Q: What does r²SCAN give for Na(H₃PO₄)(H₂PO₄) (No. 14)?
A: The elastic constant (C46) is 0.6 GPa.

Q: What does r2SCAN+rVV10 give for C₁₈H₁₃Br (No. 2)?
A: The formation energy is 0.02 eV per atom.

Task: estimate the r²SCAN result for Sr3MgIn2 (P4/mmm).
Answer: bulk modulus 27 GPa

Task: estimate the r2SCAN+U result for CuB₂O₄ (No. 7).
Answer: largest atomic moment 0.72 μB, magnetisation 0.00 T and lead of parallel spins over the best other order -2 meV per magnetic atom

Task: estimate the HSE06 result for CeEu₃O₆ (No. 148).
Answer: theoretical gap of one spin 4.48 eV

Task: estimate the r²SCAN result for Pt₆GaSn (No. 123).
Answer: states at Fermi level with spin-orbit coupling 0.43 per eV per atom

Task: estimate the r2SCAN+rVV10 result for C₂₆H₄₈N₂O₄ (No. 2).
Answer: mean electron effective mass 8.30 electron masses

Task: estimate the r2SCAN + SOC result for Ni₆GaSi (No. 123).
Answer: magnetic anisotropy energy -0.0005 meV per magnetic atom and spin magnetisation 0.17 T

Q: What does PBEsol give for the point defect V(Si)[0] (site 1 of 3) in Nb₂WSi₃C₆ (No. 156) (48-site supercell)?
A: The density of states within about 0.4 eV of the Fermi level is 0.314 states/eV per atom.

Task: estimate the r²SCAN result for Zn₄O₃S (No. 121).
Answer: mean electron effective mass 0.19 electron masses

Task: estimate the r²SCAN result for Ba2PdPtAu6 (C2/m).
Answer: plasma frequency 3.65 eV, rms Fermi velocity 7.02 ×10⁵ m/s, resistivity times mean free path 27.3 ×10⁻¹⁶ Ω m², lowest plasma frequency 3.13 eV, highest plasma frequency 3.91 eV and resistivity times mean free path along best axis 24.2 ×10⁻¹⁶ Ω m²

Task: estimate the r2SCAN+rVV10 result for Ba₂PdAuP₂ (No. 187).
Answer: electrons per atom (filled shells, P 3p) 4.4 and band centre from the Fermi level (filled shells, P 3p) -2.54 eV

Q: What does r2SCAN+rVV10 give for Ag₂PS₅ (No. 8)?
A: The resistivity times mean free path along worst axis is 335 ×10⁻¹⁶ Ω m².

Task: estimate the HSE06 result for ordered In₀.₇₅Ga₀.₂₅P₀.₇₅As₀.₂₅ (No. 38) (+1% biaxial strain parallel to (001)).
Answer: longest distance from Ga to its first shell of neighbours 2.510 Å and strain normal to the (001) plane -1.022 %

Task: estimate the PBEsol result for ordered HgSe₀.₇₅Te₀.₂₅ (No. 8) (using the Cd₄Se₃Te cell parameters).
Answer: lowest optical phonon at the zone centre (negative if imaginary) 12.75 cm⁻¹

Task: estimate the r2SCAN+rVV10 result for Sc4Te5Se (C2/m) (at 600 K).
Answer: lattice thermal conductivity (a) 1.2 W/(m K), lattice thermal conductivity (b) 2.0 W/(m K) and lattice thermal conductivity (c) 0.91 W/(m K)

Task: estimate the r2SCAN+D3 result for olivine Mg₂SiO₄.
Answer: elastic constant C33 343 GPa, elastic constant C44 86.8 GPa and elastic constant C66 73.2 GPa

Q: What does r2SCAN+rVV10 give for the (21̄1̄3) surface plane of Sr₆Ca₂YO₉ (No. 148)?
A: The surface energy is 0.84 J/m².

Q: What does r2SCAN+rVV10 give for C₁₁H₁₅NO₂ (No. 4)?
A: The mean electron effective mass is 4.30 electron masses.

Task: estimate the N12 result for Sr₂AuP (No. 160) (remark: doubtful).
Answer: static dielectric constant 15.0

Task: estimate the r2SCAN+rVV10 result for a film of WC-type MoP(0001) on rhombohedral Bi₂Se₃(0001) (remark: this method failed a lab check: work of separation).
Answer: work of separation 2.90 J/m²

Q: What does r2SCAN+rVV10 give for a film of cubic RuAl(111) on orthorhombic FeP₂(010)?
A: The shortest distance across is 2.19 Å and the interface dipole is -0.58 eV.

Q: What does r²SCAN give for UAu₂ (No. 191)?
A: The largest atomic moment is 2.39 μB, the magnetisation is 0.00 T, the size of the spin polarisation at Fermi level is 0.00 % and the lead of parallel spins over the best other order is -66 meV per magnetic atom.
Experimentally, it has an ordered moment of 1 μB (for U, 2 K, magnetometry and neutron diffraction).

Q: What does r²SCAN give for Hf₂NbFe₈Al (No. 160)?
A: The magnetisation is 1.07 T and the spin polarisation at Fermi level is -3 %.

Q: What does r2SCAN and r2SCAN+rVV10 give for 3R-MoTe2 (R3m)?
A: The largest Pockels coefficient is 2.83 pm/V, the largest n3r is 71.5 pm/V and the largest n3r over the permittivity along the field is 8.12 pm/V.

Q: What does r2SCAN+rVV10 give for Cs4K3NaBr8 (R-3m)?
A: The electron mass (in the ab plane) is 0.39 m_e and the electron mass (along c) is 0.40 m_e.

Q: What does r²SCAN give for CaY3Zn8 (R3m) (on the lattice of CaY3Al8)?
A: The mean distance to the nearest neighbour is 2.924 Å and the mean distance from the Zn site to its 6 nearest neighbours is 2.785 Å.

Task: estimate the r2SCAN+D3(BJ) result for C₄H₅IN₂O (No. 2) (-4.5% (010) biaxial strain, out-of-plane dimension fixed) (remark: doubtful).
Answer: mean electron effective mass 1.44 electron masses

Task: estimate the r2SCAN+U result for TiNbO4 (C2/m).
Answer: net magnetic moment 0.00 μB per atom

Q: What does r2SCAN+U shifted to the HSE06 gap give for Sm5V2O12 (C2/m)?
A: The refractive index at 589 nm (along b) is 1.09, the refractive index at 589 nm (along c) is 2.18 and the refractive index at 589 nm (perpendicular to the bc plane) is 2.42.

Task: estimate the OFR2 result for In₃PSb₂ (No. 156).
Answer: volume 31.4 Å³ per atom

Task: estimate the r²SCAN result for TaPtCu (P-6m2).
Answer: resistivity times mean free path along worst axis 10.5 ×10⁻¹⁶ Ω m²